DFT results

| crystal | symmetry | system | theory | remark | result | lab value |
|---|---|---|---|---|---|---|
| TiNbCo4 | F-43m | 1 + 1 superlattice | r²SCAN | - | density 8.252 g/cm³; mean distance to the nearest neighbour 2.511 Å; lattice constant a 6.717 Å; mean distance from Ti to its 16 nearest neighbours 2.816 Å; mean distance from Nb to its 16 nearest neighbours 2.816 Å | - |
| AuAg | P-6m2 | - | r²SCAN | - | density of states within about 0.2 eV of the Fermi level 0.281 states/eV per atom; mean Fermi velocity 13.27 10⁵ m/s; shear modulus (Hill average) 28.34 GPa; Young's modulus (Hill average) 79.14 GPa; elastic constant C11 165.4 GPa; elastic constant C12 119.6 GPa | - |
| tantalum(V) oxide | Cmcm | temperature: 600 K | r²SCAN | - | lattice thermal conductivity within one 100 nm grain (a) 4.7 W/(m K); lattice thermal conductivity within one 100 nm grain (b) 1.8 W/(m K); lattice thermal conductivity within one 100 nm grain (c) 1.9 W/(m K) | - |
| magnesium silicon diphosphide | Pna21 | - | r²SCAN | - | mean Bader charge (Mg) 1.62 e; mean Bader charge (Si) 2.14 e; mean Bader charge (P) -1.88 e | - |
| SrLa3Ir | Imma | - | r²SCAN | - | plasma frequency 2.11 eV; rms Fermi velocity 2.44 ×10⁵ m/s; resistivity times mean free path 28.8 ×10⁻¹⁶ Ω m²; lowest plasma frequency 1.75 eV; highest plasma frequency 2.57 eV; resistivity times mean free path along best axis 20.4 ×10⁻¹⁶ Ω m² | - |
| MgZnSe2 | Pmn21 | hole-type charge carriers | HSE06 with spin–orbit coupling | - | highest power factor over relaxation time (300 K) 6.7 ×10¹⁰ W/(m K² s); highest power factor over relaxation time (600 K) 18 ×10¹⁰ W/(m K² s); highest power factor over relaxation time (900 K) 33 ×10¹⁰ W/(m K² s) | - |
| TiSnTaSe6 | P3m1 | under biaxial strain of -2% in the (10-10) plane | BEEF-vdW | - | volume 25 Å³/atom | - |
| CsRbLi4AsP | Pmm2 | - | GGA-PBEsol | - | calculated smallest direct gap 0.741 eV | - |
| fcc Au(110)/orthorhombic InVO4(112) interface | - | - | r²SCAN+rVV10 | - | shortest distance across 2.21 Å; interface dipole -0.929 eV | - |
| Ca2Ni3N2 | Cmce | - | r²SCAN | - | net moment 0.0 μB/atom | - |
| Tl3Al7S12 | P21 | - | r²SCAN | - | mean electron mass 2.20 m_e | - |
| full-Heusler Co2MnGa | - | +1.6% axial strain in the [110] direction | HSE | - | net moment 1.9 μB/atom | unstrained Co2MnGa (L2_1 full Heusler, Fm-3m): saturation moment per atom 0.975 μB (single crystal, 50 K, vibrating sample magnetometry) |
| interface of Ga0.875In0.125As with In0.5625Al0.25Ga0.1875P, coherently strained to (001)-oriented Ga0.875In0.125As | - | - | HSE06 with spin–orbit coupling | - | electron barrier from the first layer into the second 0.452 eV; hole barrier from the first layer into the second 0.612 eV; calculated first layer's gap 1.05 eV; calculated second layer's gap 2.12 eV | - |
| Hf8C4N3 | C2/m | - | r²SCAN | - | shear modulus 171 GPa; Young's modulus 414 GPa | - |
| MgFe2 | P63/mmc | - | r²SCAN | - | volume 14 Å³/atom | - |
| lunar caustic | R-3c | shear strain of +1.5% between the [0001] and [11-20] directions | HSE06+BSE | - | binding energy of the lowest direct exciton 1.451 eV; energy of the lowest bright exciton 2.812 eV | - |
| GaSe(0001) [P63/mmc] on a tetragonal ZnCN2(110) substrate | - | - | r²SCAN+rVV10 with HSE06 band edges | - | valence offset (film less substrate) 1.62 eV; conduction offset (film less substrate) -1.51 eV | - |
| tin(II) oxide | I4/m | under biaxial strain of -2.4% in the (100) plane | rev-vdW-DF2 | - | hole mass (harmonic mean over directions) 0.867 m_e; energy relative to the unstrained cell 4.484 meV/atom; mean in-plane stress, positive in tension -1.274 GPa | - |
| Sb5Se | Imm2 | - | r²SCAN+rVV10 | - | elastic constant (C11) 82.0 GPa; elastic constant (C12) 61.9 GPa; elastic constant (C13) -0.5 GPa; elastic constant (C22) 64.6 GPa; elastic constant (C23) -0.2 GPa; elastic constant (C33) 121 GPa | - |
| hexagonal SrIn2P2(0001)/hexagonal CdS(0001)B interface, coincidence cell 3 | - | - | r²SCAN+rVV10 | - | work of separation 1.26 J/m²; shortest distance across 2.45 Å; interface dipole -1.43 eV | - |
| B2Al2PSb2As | C2 | - | HSE | - | energy of formation 0.0 eV/atom | - |
| Ca2Zn6Si3 | P-62m | - | r²SCAN | - | electrons per atom (filled shells, Zn 3d) 10; band centre from the Fermi level (filled shells, Zn 3d) -7.70 eV; electrons per atom (filled shells, Si 3p) 4.2; band centre from the Fermi level (filled shells, Si 3p) -2.99 eV | - |
| LiIn2Pb(111) surface | P4/mmm | - | r²SCAN | - | work function 3.9 eV | - |
| CaCsSCl | R3m | - | HSE | - | calculated band gap 4.2 eV | - |
| HfAuB | Cmcm | - | r²SCAN | - | quadrupole coupling size (B) 0.523 MHz; highest NQR line (B) 0.261 MHz | - |
| monoclinic zirconium oxide | P21/c | Ca incorporated on the Zr sublattice complexed with Ta incorporated on the Zr sublattice | PBE0 | the host may rearrange around Ca_Zr–Ta_Zr(+1); the host may rearrange around Ca_Zr(0) | binding energy (positive if they attract) (Ca_Zr(0) + Ta_Zr(+1) → Ca_Zr–Ta_Zr(+1)) 0.18 eV | - |
| beta-ReCl4 | P2/c | (001) surface, ending in Cl over Cl and Cl, from the bulk band edges | r²SCAN+rVV10 | - | surface ionization energy 6.9 eV | - |
| La4YCu5(110) surface | P4/mmm | thickness t = 7.5 Å | GGA-PBEsol | doubtful: the cells may differ in a second way, such as a distortion that only some of them made, so their differences needn't come from the stated change | work function 3.0 eV | - |
| chromium antimonate | P21/c | - | r²SCAN+U | - | field gradient Vzz (Cr) 1.59 ×10²¹ V/m²; field gradient's asymmetry (Cr) 0.10; quadrupole coupling size (Cr) 5.76 MHz; highest NQR line (Cr) 2.88 MHz; field gradient Vzz (Sb) -12.3 ×10²¹ V/m²; field gradient's asymmetry (Sb) 0.18 | - |
| KYRuH6 | F-43m | - | GGA-PBEsol | - | lowest optical phonon at the zone centre (negative if imaginary) 124.4 cm⁻¹; mean electronic relative permittivity 5.405; long-wavelength refractive index (mean over directions) 2.325; birefringence (extraordinary less ordinary index) 0.000 | - |
| interface of Al0.9375In0.0625As with AlP0.375As0.625, coherently strained to (001)-oriented GaAs | - | - | HSE06 with spin–orbit coupling | - | electron barrier from the first layer into the second -0.190 eV; hole barrier from the first layer into the second 0.202 eV; calculated first layer's gap 1.923 eV; calculated second layer's gap 1.935 eV | - |
| davemaoite (monocalcium silicate) | Pm-3m | Co incorporated on the Ca sublattice, x_Co = 25% | AM05 | - | net spin moment of the cell 3 μB | - |